Computed values

We ran DFT-r2SCAN on BiPd6O8 (Fm-3m) and found that its Bi 6s PDOS at EF (states/eV/Bi atom) is 0.46, its Bi 6p PDOS at EF (states/eV/Bi atom) is 0.008, its Pd 4d PDOS at EF (states/eV/Pd atom) is 0.27 and its O 2p PDOS at EF (states/eV/O atom) is 0.34. We ran WC on Zn₄Sr₂GeSi₃ (P4̄m2, #115) ((001) biaxial strain, ε = -1%) and found that its V/N is 18.9 Å³ per atom. When the Al(Te) defect in tellurium dioxide (C2/c, #15) is calculated with r2SCAN+rVV10 with HSE06 band edges (remark: further charges may be stable), the ZPL position for electron capture by a center of charge 0 is 3.43 eV, the Franck-Condon shift dFC for capture of an electron by a center of charge 0 is 1.48 eV, the mean energy of the phonons coupled to electron capture by a center of charge 0 is 60 meV, the lower limit on the Huang–Rhys factor for electron capture by a center of charge 0 is 24.5, the classical barrier for nonradiative electron capture in the 0 charge state is 0.64 eV and the vertical emission energy for radiative electron capture by the 0 state is 1.95 eV. We ran r2SCAN+rVV10 shifted to the HSE06 gap on C₁₂H₁₈N₈O₆ (P1̄, #2) and found that its refractive index for 589 nm light polarised at an angle of 51° to the a-axis is 1.50, its refractive index for 589 nm light polarised at an angle of 48° to the a-axis is 1.86 and its refractive index at 589 nm for light polarized at 45° to b is 1.95. We ran DFT-r2SCAN on Fe₃VTi₂ (P4/mmm, #123) and found that its volume-normalised absorption cross-section of a small spherical particle in water over 400–700 nm is 12 μm²/μm³ and its volume-normalised absorption cross-section of a small spherical particle in water over 700–1350 nm is 5.6 μm²/μm³. We ran LC-ωPBE on AlIn₂AsSb₂ (P3m1, #156) ((0001) biaxial strain, ε = -1%) and found that its calculated electronic band gap is 4.65 eV. We ran r2SCAN shifted to the HSE06 gap on CsSbP₂O₈ (R3̄, #148) and found that its direct absorption onset at α = 1 μm⁻¹ is 5.56 eV, its calculated optical absorption onset relative to Eg is 0.31 eV, its direct absorption onset at α = 10 μm⁻¹ is 5.84 eV, its absorption coefficient at 589 nm from direct transitions is 0.00 per μm and its η_max of an ideal 0.5 μm thick solar cell (direct transitions only) is 0.0 %. When ZnAg₅Sb (P4/mmm, #123) is calculated with DFT-r2SCAN, the Ag 4d PDOS at EF (states/eV/Ag atom) is 0.058, the Zn 3d PDOS at EF (states/eV/Zn atom) is 0.003, the Sb 5s PDOS at EF (states/eV/Sb atom) is 0.040 and the Sb 5p PDOS at EF (states/eV/Sb atom) is 0.88. When InTi₆Hf (P6̄m2, #187) is calculated with LDA+SOC, the calculated electronic band gap is 0.00 eV. When ScMgCuTe₃ (P2₁/m, #11) is calculated with r2SCAN+rVV10, the V/N is 25.2 Å³ per atom. When AgPtPdSb (F4̄3m, #216) is calculated with DFT-HSE06, the calculated band-gap energy (incl. SOC) is 0.00 eV. We ran r2SCAN+rVV10 on CaRaBr₄ (P2/c, #13) and found that its nearest-neighbour bond length d(Ca–Br) is 2.82 Å and its nearest-neighbour bond length d(Ra–Br) is 3.29 Å. When YTi2Ga4 (I4/mmm) is calculated with DFT-r2SCAN (remark: metallic, and in good metals electrons carry most of the heat), the electronic contribution to the thermal conductivity at 300 K (Wiedemann–Franz law) is 18 W/mK, the ratio of bulk modulus to shear modulus is 1.65, the longitudinal elastic wave velocity (vl) is 5.45 km/s, the shear wave velocity is 3.16 km/s, the vm is 3.50 km/s, the T_Debye is 401 K and the minimum lattice thermal conductivity is 0.96 W/mK. When TaTc (Pm-3m) is calculated with DFT-r2SCAN, the V/N is 15.9 Å³ per atom. Experiment gives it a volume of 15.96 Å³/atom (diffraction). When SiO₂(001) [I4̄2d]/cubic PbSe(100) is calculated with r2SCAN+rVV10, the shortest interatomic distance across the interface is 2.25 Å. When Mg₁₀Si₃O₁₈H₄ (Pnn2, #34) is calculated with DFT-r2SCAN, the polycrystalline shear modulus G is 101 GPa, the isotropic Young's modulus is 250 GPa, the elastic constant C11 is 289 GPa, the elastic constant C12 is 70.6 GPa, the elastic constant C13 is 97.0 GPa and the elastic constant C33 is 296 GPa. Measurements on Mg10Si3O18H4 (superhydrous B, Pnnm) find a shear modulus of 96.99 GPa (Hill average of single-crystal elastic constants). We ran DFT-r2SCAN on ZnCaSi (P6₃/mmc, #194) and found that its 450 nm reflectance is 44 %, its 550 nm reflectance is 58 %, its 633 nm reflectance is 58 % and its 650 nm reflectance is 56 %. When Cd₃Hg₂SeS₄ (I4̄m2, #119) is calculated with r2SCAN+rVV10, the electron band mass is 0.09 m_e. When Zn₂CuBa (R3̄m, #166) is calculated with DFT-r2SCAN, the imaginary part of the interband dielectric function at 0.5 eV is 41, the imaginary part of the interband dielectric function at 0.75 eV is 36, the imaginary part of the interband dielectric function at 1 eV is 20, the imaginary part of the interband dielectric function at 1.25 eV is 16, the imaginary part of the interband dielectric function at 1.5 eV is 20 and the imaginary part of the interband dielectric function at 2 eV is 8.0. We ran DFT-r2SCAN on a (100) slab of cadmium germanium phosphide chalcopyrite and found that its surface energy is 0.82 J/m^2. When AlZnIr₂Mn₂Ti₂ (P4̄m2, #115) is calculated with DFT-r2SCAN, the ωp is 1.68 eV, the root-mean-square Fermi velocity is 1.55 ×10⁵ m/s, the figure of merit ρ0λ is 30.7 ×10⁻¹⁶ Ω m², the smallest intraband plasma frequency is 1.17 eV, the largest principal plasma frequency is 1.88 eV and the ρλ along the most favorable axis is 26.0 ×10⁻¹⁶ Ω m². When BaZnO2 (P3121) (-2% uniaxial strain along [1-100]) is calculated with PET-MAD-S 1.6 (machine-learned potential), the lowest optical phonon frequency at Γ (imaginary shown as negative) is 74.87 1/cm. We ran DFT-r2SCAN on ZnNi₄Si (C2/m, #12) and found that its 450 nm reflectance is 45 %, its 550 nm reflectance is 55 %, its 633 nm reflectance is 60 % and its 650 nm reflectance is 61 %. We ran r2SCAN+U on ZrMnO₃ (R3c, #161) and found that its rms atomic displacement of manganese per Cartesian direction at 0 K is 0.044 Å, its rms atomic displacement of zirconium per Cartesian direction at 0 K is 0.033 Å and its rms atomic displacement of oxygen per Cartesian direction at 0 K is 0.056 Å. We ran DFT-r2SCAN on In₃Cu₄Ca₂ (Cmce, #64) and found that its Cu–Cu nearest-neighbor distance is 2.62 Å, its nearest-neighbour bond length d(Cu–In) is 2.65 Å and its nearest-neighbour bond length d(Ca–Cu) is 2.88 Å. We ran DFT-HSE06 on the P(Si) defect in Sn₈Ba₁₃Si₆As₂₂ (I4̄2m, #121) (4d site at (0, 0.5, 0.25)) (remark: further charges may be stable) and found that its trap level Et − Ev (+/-) is 1.10 eV and its trap depth Ec − Et (+/-) is 0.08 eV. We ran DFT-r2SCAN on the V(La)[0] defect in MnLa₂BaS₅ (I4/mcm, #140) (La-rich) and found that its E_form is 7.87 eV. We ran evGW0@r2SCAN on Sr2Ta2O7 (Cmcm) (+2.25% shear strain between [100] and [001]) and found that its calculated electronic band gap is 5.02 eV. In the lab, unstrained Sr2Ta2O7 (Cmcm) shows a band gap of 4.5 eV. When wurtz-stannite ZnAg₂SiS₄ ((001) biaxial strain, ε = -2%) is calculated with PBEsol+D3, the strain energy Es is 5.440 meV/atom and the mean in-plane normal stress in the tension-positive convention is -2.269 GPa. When the Zr(Y) defect in yttrium(III) telluride (R3̄m, #166) is calculated with r2SCAN+rVV10 with HSE06 band edges (remark: further charges may be stable), the ZPL energy for hole capture by the 0 charge state is 1.19 eV, the relaxation energy E_rel (hole capture, initial charge 0) is 0.18 eV, the average vibrational quantum for hole capture by a center of charge 0 is 19 meV, the lower bound on the Huang–Rhys factor S for hole capture in charge state 0 is 9.0, the ΔEb (classical, nonradiative hole capture, q = 0) is 1.48 eV and the emission maximum assuming radiative hole capture by a center of charge 0 is 1.02 eV. We ran r2SCAN+rVV10 with HSE06 band edges on the PtSe₂ monolayer/Ta₂Se interface (remark: this method failed a lab check: a barrier's change between two contacts, against spectra) and found that its barrier height ΦBn is 0.407 eV and its barrier height ΦBp is 1.334 eV. We ran DFT-HSE06 on WFe₄Sr₅O₁₅ (C2/m, #12) and found that its calculated band-gap energy (incl. SOC) is 0.60 eV.